First-principles data

## Pd5PbP (P4/mmm)
r2SCAN results
volume: 16.1 Å^3/atom

## PtAu3 (Pmm2)
EAM (force field) results
volume: 16.5 Å^3/atom

## TiPdZn2 (F-43m)
r2SCAN results
volume: 14.5 Å^3/atom

## Tl6UO6 (R-3)
r2SCAN results
volume: 20.7 Å^3/atom

## CFN (I4mm)
HSE06+D3 results
remark: doubtful: two programs disagree under rVV10
volume: 17.1 Å^3/atom

## Ta4N5 (I4/m)
r2SCAN results
volume: 11.2 Å^3/atom

## Sc4MoWN8 (F222)
r2SCAN results
volume: 12.9 Å^3/atom

## hexagonal elpasolite Cs2NaAlF6 (R-3m)
r2SCAN results
volume: 16.3 Å^3/atom
experiment: volume 16.42 Å³/atom (diffraction)

## ordered SrIn2.5Ga1.5 (P-4m2)
r2SCAN results
volume: 26.0 Å^3/atom

## K6AgBr5 (C2/m)
r2SCAN+rVV10 results
volume: 35.8 Å^3/atom

## L12 TiCo3 (Pm-3m), -2.4% biaxial strain in the (111) plane
MACE-MPA-0 (machine-learned potential) results
volume: 11.3 Å^3/atom
experiment: unstrained TiCo3 (Pm-3m): volume 11.38 Å³/atom (diffraction)

## Hf2Fe (I4/mcm)
r2SCAN results
volume: 18.1 Å^3/atom
experiment: Hf2Fe (Fd-3m): volume 18.29 Å³/atom (diffraction)